DFT results

Within DFT-r2SCAN, LiAlSi (space group F-43m) is found to have a ΔHf of -0.10 eV/atom.
Within DFT-r2SCAN, tetragonal Zr4GaP (space group P4/mcc, No. 124) is found to have a resistivity–mean free path product along the worst axis of 23.8 ×10⁻¹⁶ Ω m².
Within DFT-r2SCAN, Sc9HfAl2 (space group P4/mmm) is found to have a principal EFG component Vzz at the Hf site of -4.98 ×10²¹ V/m², a Hf-site field-gradient asymmetry parameter of 0.00, a Hf quadrupolar coupling constant CQ (absolute value) of 406 MHz, a maximum hafnium nuclear quadrupole resonance (NQR) frequency of 87.0 MHz, a principal EFG component Vzz at the Al site of 0.49 ×10²¹ V/m² and an Al-site field-gradient asymmetry parameter of 0.00.
tetragonal Ta2PtSiGe (space group I4/m, No. 87) was studied in PET-OMat-S (machine-learned potential), where its lowest Γ-point phonon frequency excluding acoustic modes (imaginary reported as negative) equals 29.87 cm-1.
Within DFT-r2SCAN, La2PdZn4Si3 (space group P-4m2) is found to have a La 5d PDOS at EF (states/eV/La atom) of 0.80, a La 4f PDOS at EF (states/eV/La atom) of 0.071, a Pd 4d PDOS at EF (states/eV/Pd atom) of 0.20, a Zn 3d PDOS at EF (states/eV/Zn atom) of 0.012 and a Si 3p PDOS at EF (states/eV/Si atom) of 0.23.
A sheet of InGaSeTe (space group P63mc) (2 layers) was studied in PET-MAD-S 1.6+D3(BJ) (machine-learned potential), where its cleaving energy equals 0.30 J m-2.
Within HSE06+D3, LiYCl4 (space group C2/m) (+2% uniaxial strain along [010], other dimensions held) (remark: without LO-TO splitting) is found to have a highest-frequency Γ mode without LO–TO splitting of 306 cm-1.
Within r2SCAN+rVV10, triclinic C2H18CdN2O12S2 (space group P-1, No. 2) is found to have an electron density-of-states effective mass of 0.84 mₑ, an effective conduction band density of states (300 K) of 1.9e+19 cm^-3, a CB1–CB2 separation of 2.19 eV, a hole effective mass of 8.0 mₑ, an effective hole mass for density of states calculations of 9.1 mₑ and a VB effective density of states at 300 K of 6.9e+20 cm^-3.
P-3m1 Sb2Te(0001) on I-42d CuInTe2(110) was studied in r2SCAN+rVV10, where its shortest interatomic distance across the interface equals 2.70 angstrom and its dipole potential step across the interface equals -0.25 eV.
Within DFT-r2SCAN, tetragonal Y5RhAg4 (space group P4/mmm, No. 123) (remark: metallic, and in good metals electrons carry most of the heat) is found to have a K/G of 2.74, a compressional wave velocity of 4.08 km s⁻¹, a shear-wave speed cs of 2.02 km s⁻¹, a Debye sound velocity vD of 2.27 km s⁻¹, a Debye characteristic temperature of 238 K and a κ_min of 0.56 W m-1 K-1.
A configurationally random alloy of In0.75V0.25N (space group P63mc, No. 186) was studied in DFT-r2SCAN, where its ΔHf equals -0.25 eV/atom.
Within DFT-HSE06, Mo-site Nd (Nd_Mo) in hexagonal MoS2 (space group P63/mmc, No. 194) (remark: further charges may be stable; The perfect crystal gains by a distortion that a defect or a carrier set off in another calculation, so it is probably unstable at 0 K, and these numbers are for the undistorted form; 4f levels left out) is found to have a (-1/0) defect level above the top of the valence band of 0.55 eV and a (-1/0) defect level below the bottom of the conduction band of 1.19 eV.
Within PET-MAD-S 1.6 (machine-learned potential), monoclinic Cd3HgZn2Te6 (space group Cm, No. 8) (+3% biaxial strain in (100), no Poisson relaxation) is found to have a lowest Γ-point phonon frequency excluding acoustic modes (imaginary reported as negative) of 29.59 cm-1.
Within TASK, ZrSe2 (space group P63mc) is found to have a reciprocal of the direction-averaged inverse hole effective mass of 0.331 mₑ.
Na2LiGaP2 (space group Cmce) was studied in DFT-r2SCAN, where its electron effective mass equals 0.85 mₑ.
Within r2SCAN + spin-orbit coupling, negative charge carriers (e⁻) in tetragonal SrHfO3 (space group P4/mbm, No. 127) is found to have a maximum power factor divided by relaxation time at 300 K of 5.8 ×10¹⁰ W/(m K² s), a maximum power factor divided by relaxation time at 600 K of 20 ×10¹⁰ W/(m K² s) and a maximum power factor divided by relaxation time at 900 K of 39 ×10¹⁰ W/(m K² s).
Within r2SCAN+rVV10, anti-Th3P4-type Nd4Sb3 is found to have a Nd 5d PDOS at EF (states/eV/Nd atom) of 1.46, a Sb 5s PDOS at EF (states/eV/Sb atom) of 0.010 and a Sb 5p PDOS at EF (states/eV/Sb atom) of 0.19.
Within r2SCAN+rVV10, tetragonal BaAuTe2 (space group I-42d, No. 122) is found to have a Ba-site field-gradient asymmetry parameter of 0.00, a Ba quadrupolar coupling constant CQ (absolute value) of 1.74 MHz, a maximum barium nuclear quadrupole resonance (NQR) frequency of 0.872 MHz, a principal EFG component Vzz at the Te site of 35.8 ×10²¹ V/m² and a Te-site field-gradient asymmetry parameter of 0.50.
In experiments on CrO2 (P42/mnm), a = 4.41, c = 2.91 Å (tetragonal). rutile CrO2 (space group P42/mnm, No. 136) was studied in r2SCAN+D4, where its unit-cell parameter a equals 4.390 angstrom and its unit cell dimension c equals 2.907 angstrom.
Within SevenNet-0 (machine-learned potential), the (110) surface of AuAg4Zn4 (space group I4/mmm) (6.2 Å film) is found to have an E_surf of 0.84 J m-2.
Within r2SCAN+U, Li12Mn2O9 (space group P1) is found to have an electron effective mass along a direction 6° from [100] of 4.8 mₑ, an electron mass 16° off the [01−1] direction of 33 mₑ and an electron mass 28° off the [1−1−1] direction of 42 mₑ.
rhombohedral Ti2Co3Al (space group R-3m, No. 166) was studied in DFT-r2SCAN, where its calculated Eg equals 0.00 eV.
P-type carriers in calcium ferrite-type SrIn2O4 was studied in r2SCAN + spin-orbit coupling, where its maximum power factor divided by relaxation time at 300 K equals 26 ×10¹⁰ W/(m K² s), its maximum power factor divided by relaxation time at 600 K equals 29 ×10¹⁰ W/(m K² s) and its maximum power factor divided by relaxation time at 900 K equals 28 ×10¹⁰ W/(m K² s).
The (100) surface of Y4AsTe3 (space group I4/mmm) (9.0 Å film) was studied in N12 (remark: doubtful: it includes the strain energy of another functional's geometry), where its E_surf equals 0.41 J m-2.
PaCmO4 (space group R-3m) was studied in r2SCAN shifted to the HSE06 gap, where its direct absorption onset at α = 1 μm⁻¹ equals 4.01 eV, its calculated energy difference ΔE (absorption onset minus band gap) equals 0.05 eV, its direct absorption onset at α = 10 μm⁻¹ equals 4.94 eV, its 589 nm absorption coefficient due to k-conserving transitions equals 0.00 per μm and its maximum theoretical PV efficiency for a 0.5-micrometer-thick absorber (direct absorption only) equals 0.0 %.
monoclinic UO2Br2·3H2O (space group P21/c, No. 14) was studied in r2SCAN+rVV10 shifted to the HSE06 gap, where its index of refraction at 589 nm along a principal axis tilted 6° from a equals 1.80, its refractive index along the b axis at 589 nm equals 1.81 and its refractive index (589 nm, nearly ⊥ ab plane) equals 1.85.
As measured, unstrained TiS3 (P21/m) has a band gap of 1.0 eV. monoclinic TiS3 (space group P21/m, No. 11) (sheared by +4.5% between the [010] and [001] axes) was studied in r2SCAN50, where its calculated minimum direct band gap equals 3.548 eV.
Within DFT-r2SCAN, HfRh5Zn4 (space group P4/mmm) (remark: metallic, and in good metals electrons carry most of the heat) is found to have a K/G of 2.38, a compressional wave velocity of 5.15 km s⁻¹, a shear-wave speed cs of 2.68 km s⁻¹, a Debye sound velocity vD of 3.00 km s⁻¹, a Debye characteristic temperature of 369 K and a κ_min of 1.0 W m-1 K-1.
monoclinic In5I6 (space group C2/m, No. 12) was studied in r2SCAN+rVV10, where its average Bader charge of In equals 0.67 e and its average Bader charge of I equals -0.56 e.
Within r2SCAN+rVV10 with HSE06 band edges, Fm-3m Co2MnGe(110) on P-4m2 InGaP2(100) [zincblende (110)] (remark: this method failed a lab check: a barrier's change between two metals on one substrate) is found to have an Ec − EF at the interface of 0.430 eV and an EF − Ev at the interface of 1.35 eV.
Within HSE06 + spin-orbit coupling, hexagonal TlScS2 (space group P63/mmc, No. 194) is found to have an intrinsic a-axis conductivity per unit relaxation time (σa/τ) at T = 900 K of 0.0028 ×10¹⁸ per Ω m s and an undoped electrical conductivity over relaxation time along the c axis at 900 K of 0.0066 ×10¹⁸ per Ω m s.
Er2Ti2O7 (space group Fd-3m) was studied in DFT-r2SCAN, where its V/N equals 11.5 A^3/atom.